DFT results

Formula  Space group  System  Method  Remark  Maximum zone-center phonon frequency (no LO-TO splitting) [cm^-1]  lab value
Co2FeAl  Fm-3m  -  r2SCAN  without LO-TO splitting  363  -
layered lithium chromium oxide  -  -0.8% axial strain in the [0001] direction  MACE-MPA-0 (machine-learned potential)  not the ground state; without LO-TO splitting  514  unstrained LiCrO2 (R-3m): highest zone-centre phonon 589 cm⁻¹ (powder, Raman scattering at ambient conditions)
Hf2CrN3  Immm  +0.75% biaxial strain in the (001) plane  PBEsol  without LO-TO splitting  626  -
ScNiAs  F-43m  -1% biaxial strain in the (001) plane  r2SCAN  without LO-TO splitting  277  -
TiNbSe4  P-3m1  -  rVV10  without LO-TO splitting  296  -
CsTlCu2Br3Cl  P1  +2.4% biaxial strain in the (001) plane, other dimensions held  PBEsol  without LO-TO splitting  363  -
AuCu3-type Sn3Y  -  -  rev-vdW-DF2  without LO-TO splitting  140  -
tetragonal ordered PbSe0.5Te0.5  #129  biaxial ε_∥ = +0.8%, (001) plane  GFN1-xTB (tight binding)  without LO-TO splitting  168  -
cubic CuRuHf2  #225  +0.8% axial strain in the [110] direction  r2SCAN  without LO-TO splitting  162  -
tetragonal AgPd2W  #123  biaxial ε_∥ = +1.5%, (001) plane  r2SCAN  without LO-TO splitting  206  -
monoclinic lanthanum disilicate (La2Si2O7)  #12  -  MACE-MPA-0 (machine-learned potential)  without LO-TO splitting  991  -
Al2SeS  P3m1  on the lattice of Ga2SeS  rVV10  without LO-TO splitting  454  -
hexagonal Mn3Ir3CrV  #187  uniaxially strained by +2% along [11-20], zero transverse strain  PBEsol  doubtful: the cells may be in different spin or electronic states, so their differences needn't come from the stated change; without LO-TO splitting  273  -
tetragonal BiSO  #139  -  PBEsol  without LO-TO splitting  506  -
trigonal PbAs2O6  #162  -  r2SCAN  without LO-TO splitting  743  -
Cs2CaCl4  I4/mmm  -  r2SCAN  without LO-TO splitting  281  -